Simulation summary

PBEsol predicts that PbCa₃Se₄ [Pm3̄m] (remark: doubtful) has an average high-frequency dielectric constant of 10.18 and a static refractive index n(0) averaged over directions of 3.191.
Experimentally, C (Fd-3m) has an electronic permittivity of 5.5 (diamond, table mostly at 300 K), a thermal conductivity of 2200 W/(m K) (300 K) and a refractive index of 2.417 (diamond, average index). Experimentally, C (graphite, P63/mmc) has a size of the birefringence of 0.5 (single crystal). PBEsol gives C [Fd-3m] an average high-frequency dielectric constant of 5.873, a Tr(κL)/3 at room temperature of 2359 W/m-K, an orientation-averaged phonon thermal conductivity at room temperature for isotopically pure material of 3265 W/m-K, a static refractive index n(0) averaged over directions of 2.424 and a signed birefringence (nε − nω) of 0.000.
PBEsol gives TaScO₄ [Cmmm] an average high-frequency dielectric constant of 5.355 and a static refractive index n(0) averaged over directions of 2.314.
PBE+D3(BJ) gives H4MgCdO4 [C2/m] an average high-frequency dielectric constant of 3.110 and a static refractive index n(0) averaged over directions of 1.764.
PBEsol gives InAl2P2Sb [I-4m2] (remark: doubtful) an average high-frequency dielectric constant of 10.68 and a static refractive index n(0) averaged over directions of 3.268.
PBEsol predicts that ZrHf₃O₈ [Amm2] (+2% strain applied along the [001] axis) has an average high-frequency dielectric constant of 5.208 and a static refractive index n(0) averaged over directions of 2.282.
Experiment gives TiO2 (P42/mnm) an electronic permittivity of 6.34 (average over crystal directions). Experiment gives TiO2 (phase not stated) a refractive index of 2.853 (single crystal, at 435.8 nm, 298 K). Experiment gives TiO2 (rutile, P42/mnm) a size of the birefringence of 0.2869 (at 589 nm, 298 K). PBEsol gives fluorite TiO2 [Fm-3m] an average high-frequency dielectric constant of 10.03, a static refractive index n(0) averaged over directions of 3.167 and a signed birefringence (nε − nω) of 0.000.
PBEsol gives TaAgO₃ [R3̄c] an average high-frequency dielectric constant of 7.008 and a static refractive index n(0) averaged over directions of 2.647.